{"formula": "TiRhSi", "sg": "Pnma", "xc": "DFT (LDA)", "DOS within ~0.4 eV of EF [states/eV per atom]": 0.728}
{"formula": "NaBaMoF6", "sg": "P312", "xc": "r²SCAN+U", "Curie temperature [K]": 0.59, "mean-field transition temperature TMF [K]": 0.74, "ΘCW [K]": 0.74, "magnon bandwidth W [meV]": 0.18, "magnon stiffness [meV Å²]": 0.80, "exchange stiffness constant Aex [pJ/m]": 0.01}
{"formula": "ZnIn₂Se₃S", "sg": "P1", "xc": "r²SCAN with spin–orbit coupling", "S_undoped(900 K) with DOS scattering [μV K⁻¹]": -844}
{"formula": "La₁₂Si₆Bi", "sg": "Im-3", "xc": "DFT-r2SCAN", "N(EF) including spin-orbit coupling [per eV per atom]": 0.83}
{"formula": "Pb₆WO₆(BO₃)₂", "sg": "Cmcm", "xc": "a fit to the RPA's screening (on r²SCAN's bands)", "range-separation parameter of the model dielectric function [Å⁻¹]": 1.27}
{"formula": "TaW₂Mo₈", "sg": "C2/m", "xc": "DFT-HSE06", "calculated bandgap energy [eV]": 0.0}
{"formula": "Na₂CuMnF₈", "sg": "C2/m", "xc": "r²SCAN+U", "electron effective mass for density of states calculations [mₑ]": 8.6, "effective conduction band density of states (300 K) [per cm³]": 6.3e+20, "ΔE to next CB (same spin) [eV]": 0.10, "hole eff. mass [mₑ]": 32, "m*_DOS,h [mₑ]": 22, "effective valence band density of states (300 K) [per cm³]": 2.5e+21}
{"formula": "Mg₃Se₂S", "sg": "Cc", "case": "S interstitial", "xc": "r²SCAN+rVV10 with HSE06 band edges", "remark": "further charges may be stable", "PL FWHM (300 K, hole capture, initial charge -2) [eV]": 0.48}
{"formula": "Mn₃Ga₄", "sg": "R-3m", "xc": "DFT-HSE06", "remark": "doubtful: it includes the strain energy of another functional's geometry", "formation energy per atom [eV per atom]": 0.1}
{"formula": "Ba2SrReO6", "sg": "C2/m", "case": "neutral Cu interstitial, 30-atom cell", "xc": "DFT-HSE06", "remark": "doubtful: a missing or small moment may come from starting with too little spin, or none", "electron spin polarization in an energy window around EF [%]": 19.62, "net μ_spin per cell [μB]": 0.936, "largest local spin magnetic moment μ_spin [μB]": 0.779}
{"formula": "double perovskite Cs₂NaSbCl₆", "sg": "Fm-3m", "case": "neutral Na interstitial, 30-atom cell, from the pure elements", "xc": "DFT (LDA)", "remark": "doubtful: it includes the strain energy of another functional's geometry", "E_f [eV]": -0.4}
{"formula": "B20 RuGe", "case": "+0.75% uniaxial strain along [001]", "xc": "DFT-HSE06", "remark": "doubtful", "calculated bandgap energy [eV]": 0.6, "measured": "unstrained RuGe (B20 cubic, P213): band gap = 0.15 eV (ceramic, electrical resistivity)"}
{"formula": "YWB₄", "sg": "Pbam", "xc": "r²SCAN with spin–orbit coupling", "remark": "The undoped crystal's own electrons and holes change the coefficient by 10 μV/K or more up to 10¹⁸ per cm³ at 300 K, up to 10¹⁹ at 600 K and up to 10²⁰ at 900 K, and the second set's often at heavier doping and lower temperature too. Those values, of which some even have their sign reversed, hang on the gap, and on giving electrons and holes the same relaxation time. r2SCAN usually makes a gap too narrow. HSE06 gives these bands a gap of 0.44 eV", "undoped c-axis Seebeck coefficient at room temperature [μV K⁻¹]": 266, "undoped c-axis Seebeck coefficient at 600 K [μV K⁻¹]": 128, "undoped c-axis Seebeck coefficient at 900 K [μV K⁻¹]": 53}
{"formula": "Ba₂MgCuZn₂", "sg": "Ibam", "xc": "DFT-r2SCAN", "closest Cu–Zn contact distance [angstrom]": 2.55, "closest Mg–Zn contact distance [angstrom]": 2.81, "closest Ba–Cu contact distance [angstrom]": 3.32}
{"formula": "Sn₅Se₄", "sg": "P2₁/c", "case": "(010) surface plane, 11.4 Å film", "xc": "TM", "remark": "doubtful: it includes the strain energy of another functional's geometry", "surface energy per unit area [J m⁻²]": 0.4}
{"formula": "SrPtF₆", "sg": "Fm-3m", "case": "+4.5% biaxial strain in the (001) plane", "xc": "DFT-PBEsol", "volume per atom [Å³/atom]": 22}
{"formula": "SrCuSb", "sg": "P6₃/mmc", "xc": "r²SCAN+rVV10", "1D u_rms(Sr) at 298 K [angstrom]": 0.097, "1D u_rms(Cu) at 298 K [angstrom]": 0.106, "1D u_rms(Sb) at 298 K [angstrom]": 0.088}
{"formula": "CuPtO₂", "sg": "Pmna", "xc": "r²SCAN+U", "formation energy per atom [eV per atom]": -0.7}
{"formula": "LiAgGa₂Te₄", "sg": "I-4", "case": "+3.6% uniaxial strain along [110], other dimensions held", "xc": "DFT-HSE06", "lowest q = 0 optical phonon frequency ν_opt (minus sign if imaginary) [cm-1]": 40.29}
{"formula": "Pb2HgUO8", "sg": "Pmmm", "case": "(210) surface", "xc": "DFT-r2SCAN", "work function [eV]": 6.7}
{"formula": "D022 TiAl3", "sg": "I4/mmm", "case": "Al migration by the interstitial mechanism, path: the easiest that leads in all three directions", "xc": "r²SCAN on a learned potential's paths", "migration energy for three-dimensional diffusion [eV]": 1.66}
{"formula": "Zr2FeNiSb2", "sg": "R3m", "xc": "DFT-r2SCAN", "ab-plane effective electron mass [mₑ]": 1.1, "c-axis electron effective mass [mₑ]": 1.4}
{"formula": "Mg₃Au₂Al₇", "sg": "R-3m", "xc": "DFT-r2SCAN", "volume per atom [Å³/atom]": 18}
{"formula": "C₁₄H₃₈N₄NiO₁₀", "sg": "P-1", "xc": "r²SCAN+rVV10", "hydrostatic pressure coefficient of the energy gap [meV/GPa]": -203, "calculated hydrostatic deformation potential of the gap (dE_g/dlnV) [eV]": 3.54, "calculated volume deformation potential of the minimum direct band gap [eV]": 3.52, "bulk modulus (K) [GPa]": 17.4}